{"compound": "ordered Hg0.25Zn0.75O", "space_group": "Pmn21", "system": "n-type conduction", "method": "r2SCAN + SOC", "remark": "The undoped crystal's own electrons and holes change the coefficient by 10 μV/K or more up to 10¹⁸ per cm³ at 300 K, up to 10¹⁹ at 600 K and up to 10¹⁹ at 900 K, and the second set's often at heavier doping and lower temperature too. Those values hang on the gap, and on giving electrons and holes the same relaxation time. r2SCAN usually makes a gap too narrow. HSE06 gives these bands a gap of 1.22 eV", "highest power factor over relaxation time (with a coefficient of at least 100 microvolt per K, 300 K) [×10¹⁰ W/(m K² s)]": 0.82, "highest power factor over relaxation time (with a coefficient of at least 100 microvolt per K, 600 K) [×10¹⁰ W/(m K² s)]": 2.6, "highest power factor over relaxation time (with a coefficient of at least 100 microvolt per K, 900 K) [×10¹⁰ W/(m K² s)]": 5.2}
{"compound": "BaI8PbSr2", "space_group": "P2/m", "method": "r2SCAN+rVV10", "nearest neighbours (Pb–I) [Å]": 3.21, "nearest neighbours (Sr–I) [Å]": 3.27, "nearest neighbours (Ba–I) [Å]": 3.41}
{"compound": "CoPdP", "space_group": "P4/nmm", "system": "(100) surface, 8.9 Å film", "method": "DFT (PBEsol)", "work function [eV]": 4.95}
{"compound": "Ce4WO10", "space_group": "I4/m", "method": "r2SCAN+U", "formation energy [eV per atom]": -3.35}
{"compound": "O13Ti8", "space_group": "R-3", "method": "DFT (r2SCAN)", "remark": "the crystal is unstable", "energy given off in reacting with ice [eV per molecule]": 2.93}
{"compound": "Cmcm YGe(010)/R3m BaTiO3(11-20) interface", "method": "r2SCAN+rVV10", "remark": "this method failed a lab check: work of separation", "work of separation [J/m²]": 1.47}
{"compound": "Ag2Te3Zr", "space_group": "C2/m", "method": "r2SCAN+rVV10", "formation energy [eV per atom]": -0.56}
{"compound": "GaSiSe", "space_group": "R-3m", "system": "at 300 K", "method": "r2SCAN+rVV10", "lattice thermal conductivity (a) [W/(m K)]": 36, "lattice thermal conductivity (b) [W/(m K)]": 36, "lattice thermal conductivity (c) [W/(m K)]": 2.4}
{"compound": "shcherbinaite (O5V2)", "method": "DFT (LDA)", "remark": "doubtful: it relaxed to a cell whose proportions differ from the given one's by over 8%", "volume [Å³ per atom]": 11.7, "experiment": "volume = 12.65 Å³/atom (diffraction)"}
{"compound": "La4N5Ta", "space_group": "I4", "method": "DFT (r2SCAN)", "colour CIELAB (L*)": 48, "colour CIELAB (a*)": -1, "colour CIELAB (b*)": -10, "colour CIELAB (C*)": 10}
{"compound": "Ag2HgGeS4", "space_group": "I-42m", "system": "electrons", "method": "r2SCAN + SOC", "remark": "The undoped crystal's own electrons and holes change the coefficient by 10 μV/K or more up to 10¹⁸ per cm³ at 900 K, and the second set's often at heavier doping and lower temperature too. Those values hang on the gap, and on giving electrons and holes the same relaxation time. r2SCAN usually makes a gap too narrow. HSE06 gives these bands a gap of 1.22 eV", "Seebeck coefficient at 900 K (doping 1e+18 per cm³) [μV/K]": -236, "Seebeck coefficient at 900 K (doping 1e+19 per cm³) [μV/K]": -196, "Seebeck coefficient at 900 K (doping 1e+20 per cm³) [μV/K]": -82}
{"compound": "Se5Si2Sr2", "space_group": "P21/c", "system": "V_Si center, site multiplicity 4, Wyckoff letter e, coordinates 0.49 0.02 0.69", "method": "r2SCAN+rVV10 with HSE06 band edges", "remark": "further charges may be stable", "transition level above valence band (-2/-3) [eV]": 2.20, "transition level below conduction band (-2/-3) [eV]": 0.65, "transition level above valence band (-3/-4) [eV]": 2.31, "transition level below conduction band (-3/-4) [eV]": 0.53}
{"compound": "WMo3Te2Se2S4", "space_group": "P3m1", "method": "r2SCAN+rVV10", "elastic constant (C11) [GPa]": 194, "elastic constant (C13) [GPa]": 11.2, "elastic constant (C33) [GPa]": 50.3, "elastic constant (C44) [GPa]": 15.9}
{"compound": "Fe6GaV", "space_group": "P4/mmm", "system": "Cd_Ga center, on 1 of 4 sublattice sites", "method": "DFT (PBEsol)", "remark": "doubtful", "density of states within about 0.4 eV of the Fermi level [states/eV per atom]": 0.833, "spin polarisation near the Fermi level [%]": -18.57, "net spin moment of the cell [μB]": 43.89, "largest spin moment on one atom [μB]": 2.461}
{"compound": "GeMgN4Sr3", "space_group": "Pnna", "method": "DFT (r2SCAN)", "hole mass (along a) [m_e]": 2.0, "hole mass (along b) [m_e]": 2.2, "hole mass (along c) [m_e]": 2.6}
{"compound": "Cu2Ge4NbTi", "space_group": "P4mm", "method": "DFT (r2SCAN)", "absorption of a small sphere in water (400 to 700 nm) [μm²/μm³]": 10, "absorption of a small sphere in water (700 to 1350 nm) [μm²/μm³]": 3.0}
{"compound": "half-Heusler HfIrSb", "method": "DFT (r2SCAN)", "elastic constant (C11) [GPa]": 265, "elastic constant (C12) [GPa]": 121, "elastic constant (C44) [GPa]": 83.3}
{"compound": "AgBr4V", "space_group": "C2/c", "method": "r2SCAN+U+rVV10", "electron effective mass [electron masses]": 5.50}
{"compound": "AlCo3", "space_group": "Pm-3m", "system": "+3% biaxial strain in the (001) plane, other dimensions held", "method": "DFT (PBEsol)", "mean distance to the nearest neighbour [Å]": 2.531, "shortest distance from Co to its first shell of neighbours [Å]": 2.531, "longest distance from Co to its first shell of neighbours [Å]": 2.569}
{"compound": "AlCrF6", "space_group": "P4/mmm", "system": "magnetic ordering: UUD", "method": "DFT (r2SCAN)", "largest spin moment on one atom [μB]": 2.346, "energy relative to the parallel start [meV per Cr atom]": -22.70}
{"compound": "C3S3Sc4Y2", "space_group": "C2/c", "method": "DFT (r2SCAN)", "electrons per atom (filled shells, Y 4d)": 1.9, "electrons per atom (filled shells, Sc 3d)": 1.6, "electrons per atom (filled shells, C 2p)": 3.5, "band centre from the valence band top (filled shells, C 2p) [eV]": -1.39, "electrons per atom (filled shells, S 3p)": 4.8, "band centre from the valence band top (filled shells, S 3p) [eV]": -3.56}
{"compound": "Eu3H4O5", "space_group": "P-3m1", "method": "r2SCAN+rVV10", "mean Bader basin volume (Eu) [Å³]": 18.6, "mean Bader basin volume (O) [Å³]": 17.5, "mean Bader basin volume (H) [Å³]": 2.9}
{"compound": "Mn3O6W", "space_group": "R-3", "method": "hybrid DFT (HSE06)", "electronic permittivity": 4.75, "refractive index": 2.18, "birefringence": 0.021, "reflectance below the gap": 0.138, "electronic polarisability [Å³ per formula unit]": 15.8}
{"compound": "Cs2O4TaTl", "space_group": "Imm2", "method": "DFT (r2SCAN)", "field gradient Vzz (Ta) [×10²¹ V/m²]": -9.83, "field gradient's asymmetry (Ta)": 0.10, "quadrupole coupling size (Ta) [MHz]": 754, "highest NQR line (Ta) [MHz]": 161}
{"compound": "ordered Sn0.5Ge3.5C", "space_group": "I-4m2", "system": "C_Ge (q = 0) center (site 4 of 4), 50-atom simulation cell", "method": "DFT (r2SCAN)", "density of states within about 0.4 eV of the Fermi level [states/eV per atom]": 0.214}
{"compound": "Au4Li3", "space_group": "Immm", "method": "SevenNet-l3i5 (machine-learned potential)", "lowest optical phonon at the zone centre (negative if imaginary) [cm⁻¹]": 35.32}
{"compound": "Ir2VZn2", "space_group": "Cmmm", "method": "r2SCAN + SOC", "orbital moments (spins along b, V) [μB]": 0.051, "orbital moments (spins along a, V) [μB]": 0.021}
{"compound": "CoLaO4Sr", "space_group": "Cmcm", "method": "r2SCAN+U", "mean Bader charge (Sr) [e]": 1.58, "mean Bader charge (Co) [e]": 1.50, "mean Bader charge (O) [e]": -1.30}
{"compound": "GeTi", "system": "thin (001)-oriented layer, thickness t ≈ 9 Å", "method": "WC", "work function [eV]": 3.77}
{"compound": "Ba2TiSnO6", "space_group": "Fm-3m", "method": "DFT (r2SCAN)", "electron Frohlich coupling": 4.03, "electron polaron binding [meV]": 320, "electron polaron mass [m_e]": 11, "hole Frohlich coupling": 3.11, "hole polaron binding [meV]": 243, "hole polaron mass [m_e]": 3.7}
{"compound": "P4/mbm Nb3B2(100)/Fm-3m Ag(100) interface, lattice match 2", "method": "r2SCAN+rVV10", "work of separation [J/m²]": 2.67, "shortest distance across [Å]": 2.38, "contact potential [eV]": -0.305}
{"compound": "NiPt5Rh2", "space_group": "Fmmm", "method": "DFT (r2SCAN)", "elastic constant (C11) [GPa]": 411, "elastic constant (C12) [GPa]": 190, "elastic constant (C13) [GPa]": 137, "elastic constant (C22) [GPa]": 338, "elastic constant (C23) [GPa]": 190, "elastic constant (C33) [GPa]": 398}